formula; symmetry; case; experimental value; theory; remark; result
monoclinic AuI4KO12; C2; point defect F_O, 4c position, (x, y, z) = (0.03, 0.43, 0.2), μi fixed by equilibrium with the crystal's decomposition products; -; r²SCAN with HSE06 band edges; further charges may be stable; defect formation energy at the valence band maximum (q = +1) -1.52 eV
stibnite (antimony trisulfide); -; point defect Cl_S, multiplicity 4, Wyckoff letter c, fractional position 0.38, 0.25, 0.56; -; HSE06 hybrid DFT; -; "(−1/+1) transition level above the valence band 1.46 eV; (−1/+1) transition level below the conduction band 0.38 eV"
KTlPb2Br6; R3; on the lattice of KTlSn2Br6; -; HSE06 hybrid DFT; -; frequency of the lowest Γ-point optical mode (negative values denote imaginary frequencies) 26.23 1/cm
ScHf3Cu2; P4mm; -; -; r2SCAN meta-GGA; -; μ_Sc 0.06 μ_B
orthorhombic Cs2Li14O14Pb3; Immm; -; -; r2SCAN meta-GGA; -; "ν of the strongest IR band 454 1/cm; integrated IR intensity (strongest peak) 2509 km/mol; total intensity of the IR-active modes 17606 km/mol; max. polar LO freq. 679 1/cm"
tetragonal SeTa2; P4/ncc; -; SeTa2 (P4/nmm): volume = 18.67 Å³/atom (diffraction); r²SCAN+D4; -; cell volume per atom 19.8 Å3/atom
monoclinic Br2Cl2LiTl; Cm; -; -; HSE06+D3; -; conduction-band effective mass 0.45 m₀
orthorhombic GaMg2N4V; Pmn2_1; -; -; r2SCAN meta-GGA; -; "average Mg Bader charge 1.70 e; average Ga Bader charge 1.65 e; average V Bader charge 2.00 e; average N Bader charge -1.76 e"
Ba4Cu3O6Se; Im-3m; -; -; r²SCAN+U; -; calculated Eg^dir 1.58 eV
V4OF11; P1; -; -; r²SCAN+U; without LO-TO splitting; top zone-centre optical mode 833 1/cm
AuGeAs; R3m; -; -; PET-OMat-S (machine-learned potential); -; frequency of the lowest Γ-point optical mode (negative values denote imaginary frequencies) 72.26 1/cm
monoclinic Ca9FeO10; C2/m; element: Fe; -; a learned potential, harmonic, on a structure that the potential relaxed and DFT didn't; -; "lowest Γ-point optical phonon frequency from a machine-learned potential (negative if imaginary) 127 1/cm; maximum phonon frequency at Γ from a machine-learned interatomic potential (no NAC) 520 1/cm; MLIP-predicted frequency of the softest cell-doubling mode (negative for an unstable mode) 87 1/cm; most negative phonon frequency (MLIP, 0 if no imaginary modes) 0 1/cm; MLIP maximum phonon frequency 577 1/cm; MLIP-predicted mean phonon wavenumber 301 1/cm"
orthorhombic CdCsNpTe3; Cmcm; -; -; HSE06 hybrid DFT; -; calculated Eg^dir 1.82 eV
ZrPtSSe3; Pm; -; -; rVV10; -; "G_Hill 21.48 GPa; Hill-averaged Young's modulus 54.83 GPa; Poisson's ratio (Hill) 0.276"
cubic GeMnVW; F-43m; -; -; r2SCAN meta-GGA; "not the ground state; doubtful"; ΔEf 0.17 eV/atom
tetragonal AlLa2Rh3Si4; P-4m2; point defect V_Si^{×} (site 2 of 3), 30-atom supercell, elemental reference states; -; TM; doubtful: it includes the strain energy of another functional's geometry; defect formation energy 2.34 eV
orthorhombic Se4Y6Zn; Cmcm; -; -; r²SCAN+rVV10; -; cell volume per atom 24.9 Å3/atom
YCuP2; P4/nmm; -; -; r2SCAN meta-GGA; -; "λ at the reflectance dip 470 nm; reflectivity at the dip wavelength 36 %"
HfMnIn5; P4/mmm; -; -; r2SCAN meta-GGA; -; magnitude of ms(Mn) with SOC 3.51 μ_B
orthorhombic AuY; Cmcm; -; AuY (Pm-3m): volume = 22.54 Å³/atom (diffraction); r2SCAN meta-GGA; -; cell volume per atom 23.8 Å3/atom
tetragonal AcBrLa2O4; P4/mmm; -; -; r2SCAN meta-GGA; -; "electron DOS effective mass 0.67 m₀; effective density of states in the conduction band at 300 K 1.4e+19 cm⁻³; splitting between the lowest and second-lowest conduction bands 1.38 eV; hole effective mass mh* 1.9 m₀; valence-band density-of-states effective mass 8.2 m₀; NV (300 K) 5.9e+20 cm⁻³"
chalcopyrite cadmium germanium phosphide; I-42d; point defect V_P; -; r²SCAN with HSE06 band edges; -; "(0/+1) donor level above the valence band 0.49 eV; (0/+1) donor level below the conduction band 1.18 eV; (−1/0) acceptor level above the valence band 0.71 eV; (−1/0) acceptor level below the conduction band 0.96 eV"
Y3SbO7; Cmcm; -; -; HSE06 hybrid DFT; -; calculated band gap 4.86 eV
cubic CrRh3(110) surface; Pm-3m; terminated by 2 Rh over CrRh; -; r2SCAN meta-GGA; -; work function φ 4.39 eV
CoSnF6; R-3; -; -; r²SCAN+U shifted to the HSE06 gap; -; "n(0) 1.50; electronic contribution to the dielectric constant 2.24; refractive index at 589 nm 1.51; long-wavelength birefringence 0.000; 589 nm birefringence 0.000; νd 60"
tetragonal AlAuSn; P4/nmm; -; -; r2SCAN meta-GGA; -; "elastic stiffness constant C11 132 GPa; elastic stiffness constant C12 71.8 GPa; elastic stiffness constant C13 70.4 GPa; elastic stiffness constant C33 103 GPa; elastic stiffness constant C44 12.6 GPa; elastic stiffness constant C66 22.4 GPa"
tetragonal NbPt3Si; P-4m2; -; -; r2SCAN meta-GGA; -; magnetic moment per atom 0.00 μB/atom
monoclinic MoO2Sc; C2/c; -; -; r²SCAN+U; -; elastic stiffness constant C46 -2.0 GPa
cubic Co3Si7; Im-3m; -; -; time-dependent r²SCAN; -; main EELS peak energy (TDDFT) 21.0 eV
tetragonal MoN2Ta2W; P4mm; 1:1 superlattice; -; PET-OMat-S (machine-learned potential); -; cell volume per atom 12.6 Å3/atom
Cr2AlC(10-10)/BaMgF4(010) interface; -; -; -; r²SCAN+rVV10; this method failed a lab check: work of separation; interfacial work of separation 0.59 J/m2
Si2Se; Pmmn; -; -; r²SCAN+D4; -; interlayer slip barrier per unit area 7.82 meV/Å²